When La5SiTe4 (space group I4/m) is calculated with r²SCAN+rVV10, the cell volume per atom is 33.2 Å^3/atom. When LaZnSnH (space group P4/nmm) is calculated with r²SCAN, the cell volume per atom is 19.4 Å^3/atom. We ran r²SCAN on AgMgPO4 (space group P-1) and found that its cell volume per atom is 11.6 Å^3/atom. We ran MACE-MPA-0 (machine-learned potential) on Pt2Ni3 (space group R-3m) and found that its cell volume per atom is 13.2 Å^3/atom. When CuAuBiSn2 (space group P3m1) is calculated with HSE, the cell volume per atom is 23.6 Å^3/atom. When Sr2Bi2O5 (space group Pnma) is calculated with HSEsol, the cell volume per atom is 18.3 Å^3/atom. We ran r²SCAN+U on Cu5Cr2O2(PO4)4 (space group C2) and found that its cell volume per atom is 11.0 Å^3/atom. We ran r²SCAN on Ti6CN3 (space group P21/m) and found that its cell volume per atom is 11.1 Å^3/atom. When Ag3Cu3P2S8 (space group P1) is calculated with r²SCAN, the cell volume per atom is 19.2 Å^3/atom. When PrNi5P2 (space group Immm) is calculated with r²SCAN, the cell volume per atom is 13.3 Å^3/atom. We ran r²SCAN on Sc2Rh2Zn (space group C2/c) and found that its cell volume per atom is 17.3 Å^3/atom. When B1 CdTe is calculated with HSE, the cell volume per atom is 28.0 Å^3/atom. When CdTe (F-43m) is measured, the volume is 34.01 Å³/atom (diffraction).